DFT results

bismutocolumbite (bismuth orthoniobate) / DFT (LDA) / computed energy gap 2.95 eV; vs lab value: optical gap 3.08 eV (at an unstated temperature, by diffuse reflectance, on a polycrystal)
C24H10F10Hg (No. 2) / r2SCAN+rVV10 / volume per atom 10.7 Å³ per atom; vs lab value: volume 11.86 Å³/atom (293 K, diffraction)
Ba2Fe2Ti4O13 (C2/m), at 600 K / r2SCAN+U / median free path ℓ of the phonons that carry heat 11 nm / median group speed of heat-conducting phonon modes 3.1 km/s / median lifetime of the phonons responsible for heat conduction 3.5 ps
Rb2MnCu2Te4 (C2/m), (001) surface, 9.6 Å film / DFT (r2SCAN) / average nearest-neighbor distance ⟨d_NN⟩ 2.846 Å / geometric slab thickness excluding atomic radii 6.721 Å / shortest interatomic contact 2.556 Å
Ti3C2Si MAX phase, Lu_Ti (6-fold site), 1 out of 24 / optB88-vdW / mean density of states in a window of roughly ±0.4 eV centred on E_F 0.302 states/eV per atom
VPd2 (No. 71) / hybrid DFT (HSE06) / volume per atom 14.0 Å³ per atom; vs lab value: volume 14.18 Å³/atom (diffraction)
Sr3V2O8 (0001) (R-3m) on top of MoTe2 (0001) (P63/mmc) / r2SCAN+rVV10 with HSE06 band edges / band offset VBM(Sr3V2O8) − VBM(MoTe2) -0.547 eV / band offset CBM(Sr3V2O8) − CBM(MoTe2) 3.48 eV
Cs2HgSiTe4 (I-42m) / r2SCAN+rVV10 / V_zz at the Cs nucleus 9.38 ×10²¹ V/m² / asymmetry parameter η of the Cs EFG tensor 0.60 / magnitude of e²qQ/h at the Cs site 0.778 MHz / highest Cs NQR frequency 0.160 MHz / V_zz at the Si nucleus -0.71 ×10²¹ V/m² / asymmetry parameter η of the Si EFG tensor 0.00
FeZn (No. 221) / DFT-PBEsol (remark: doubtful: the cell is unstable against strain in DFT) / elastic tensor component C11 65.50 GPa / elastic tensor component C12 149.7 GPa / elastic tensor component C44 116.3 GPa
Mg4V2O9 (No. 165), hole carriers / r2SCAN with spin–orbit coupling / thermoelectric power at 300 K and a carrier density of 1e+18 cm⁻³ 738 μV K⁻¹ / thermoelectric power at 300 K and a carrier density of 1e+19 cm⁻³ 540 μV K⁻¹ / thermoelectric power at 300 K and a carrier density of 1e+20 cm⁻³ 347 μV K⁻¹ / thermoelectric power at 300 K and a carrier density of 1e+21 cm⁻³ 174 μV K⁻¹
LaTiAsO2 (No. 63), (1 0 0)-oriented surface, terminated by LaTiAsO2 over LaTiAsO2 / DFT (r2SCAN) / Δz of surface La (positive away from the slab center) -0.08 Å / Δz of surface Ti (positive away from the slab center) -0.43 Å / Δz of surface As (positive away from the slab center) 0.09 Å / Δz of surface O (positive away from the slab center) 0.23 Å
ordered MgBr0.5Cl1.5 (No. 166), V_Mg, site at 0 0 0, multiplicity 3, Wyckoff letter a / hybrid DFT (HSE06) / ε(-/2-) − E_v 1.55 eV / E_c − ε(-/2-) 4.97 eV
Sr2Ta2O7 (Fd-3m) / DFT (r2SCAN) / volume per atom 13.7 Å³ per atom; vs lab value: Sr2Ta2O7 (Cmc21): volume 13.84 Å³/atom (diffraction)
La2Au4Ge3Bi (No. 115) / DFT (r2SCAN) / mass density 10.9 g cm⁻³
CuTeCl5 (No. 85) / r2SCAN+U+rVV10 / G 7 GPa / Young's modulus (Y) 19 GPa
Cs2CeAg2Te4 (No. 12) / r2SCAN+rVV10 / Ag–Te nearest-neighbor distance 2.81 Å / Ce–Te nearest-neighbor distance 3.08 Å / Cs–Te nearest-neighbor distance 3.77 Å
BaAg2P4 (No. 70) / DFT (r2SCAN) / perceptual lightness L* 67 / CIELAB red-green coordinate a* -1 / CIELAB b* -6 / C*_ab 6
FeGe (C2/m) / DFT (r2SCAN) / elastic stiffness constant C44 61.4 GPa / elastic stiffness constant C55 65.2 GPa / elastic stiffness constant C66 59.8 GPa / elastic stiffness constant C15 1.1 GPa / elastic stiffness constant C25 24.5 GPa / elastic stiffness constant C35 -9.9 GPa
CdHgSn2Se2 (Pm) / HSEsol / volume per atom 26.1 Å³ per atom
RhIn3 (No. 136), temp. 300 K / DFT (r2SCAN) / frequency at which the normalised accumulated lattice thermal conductivity reaches 50% 40 cm^-1 / frequency at which the normalised accumulated lattice thermal conductivity reaches 90% 155 cm^-1
ScAu8Ga2 (No. 2) / DFT (r2SCAN) / n(Sc 3d) per atom summed over filled states 1.9 / centroid of the occupied Sc 3d PDOS (E_F = 0) -2.94 eV / n(Au 5d) per atom summed over filled states 9.7 / centroid of the occupied Au 5d PDOS (E_F = 0) -4.92 eV / n(Ga 4s) per atom summed over filled states 1.4 / centroid of the occupied Ga 4s PDOS (E_F = 0) -6.77 eV
Rh5Ge3, (100) film, about 14 Å thick, with Au for the outermost Rh / DFT (r2SCAN) / mean density of states in a window of roughly ±0.2 eV centred on E_F 0.463 states/eV per atom
Ba5Nd8Mn4O21 (No. 87), temp. 300 K / r2SCAN+U / lattice thermal conductivity κ_L in the a direction 0.92 W/(m·K) / κ_L along b 0.92 W/(m·K) / c-axis lattice thermal conductivity 1.5 W/(m·K)
CaNiGe (P4/nmm) / DFT (r2SCAN) / formation energy per atom -0.57 eV atom⁻¹
YCo3Ni2 (No. 191) / r2SCAN+DMFT at 600 K with a fixed double counting, paramagnetic, from the conductivity under 0.5 eV / plasma energy from the DMFT conductivity integrated up to 0.5 eV 5.07 eV
ordered CsLi2As0.5Sb0.5 (No. 25), Pb_Li (next to 1 As, 3 Li and 2 Sb), 1 out of 16 / optB88-vdW (remark: doubtful) / net spin magnetisation per cell 0.120 μ_B / highest spin magnetic moment among all atomic sites 0.032 μ_B
ZnSnSb2 (100) (I-42d) on top of HgCdTe2 (001) (P-4m2) [zincblende (100)] / r2SCAN+rVV10 with HSE06 band edges (remark: not checked against measurements) / band offset VBM(ZnSnSb2) − VBM(HgCdTe2) 0.57 eV / band offset CBM(ZnSnSb2) − CBM(HgCdTe2) 0.50 eV
orthorhombic tridymite (SiO2) (C2221) / HSE06+BSE / ground-state direct-exciton binding energy 1.425 eV / real part of the complex refractive index at 589 nm with excitonic effects 1.558; vs lab value: SiO2 (quartz, P3121): refractive index 1.553 (at 589.3 nm, 293 K); SiO2 (α-quartz, P3121): exciton binding energy 0.6 eV (single crystal, approximate, absorption edge minus first exciton peak)
CaNiF6 (No. 148) / r2SCAN+U / energy above the hull (EAH) 0.0 meV per atom / mass density 3.46 g cm⁻³
La2IrSn3 (No. 8) / DFT (r2SCAN) / average Bader charge of La 1.41 e / average Bader charge of Ir -1.61 e / average Bader charge of Sn -0.40 e
Pr2Mn3Sb4S12 (P-1) / DFT (r2SCAN) / G 25.0 GPa / Young's modulus (Y) 62.5 GPa / lateral contraction ratio ν 0.25 / mass density 4.62 g cm⁻³ / bulk modulus of elasticity 39.8 GPa / Ranganathan–Ostoja-Starzewski anisotropy index 0.37
LuAuO2 (No. 194) / DFT-PBEsol / formation energy per atom -2.22 eV atom⁻¹